Calculated properties

ZrSiTe (zirconium silicon telluride) (P4/nmm, #129)
functional: r2SCAN
formation energy: -0.9 eV per atom

half-Heusler RhScTe
functional: r2SCAN+rVV10
density: 7.48 g/cm³
cohesive energy: 5.38 eV/atom

LiCeMgHg (F-43m)
functional: r2SCAN
formation energy: -0.2 eV per atom

CrO7ScV (R3, #146)
functional: PBE+U
density: 2.20 g/cm³

GaN2Y (P3m1, #156), lattice fixed to that of InGaN2
functional: rSCAN
theoretical smallest direct gap: 2.411 eV

Cd2InPt2Tl (P-4m2, #115)
functional: PBE
volume: 23 Å³ per atom

TiOCl (Pmmn), +3% biaxial strain in the (001) plane
functional: LDA
theoretical band gap: 0.0 eV
expt.: unstrained TiOCl (Pmmn): optical gap = 2.0 eV (at an unstated temperature, by optical spectroscopy)

AgBSe4Sn (I-4, #82)
functional: r2SCAN
electronic permittivity: 8.22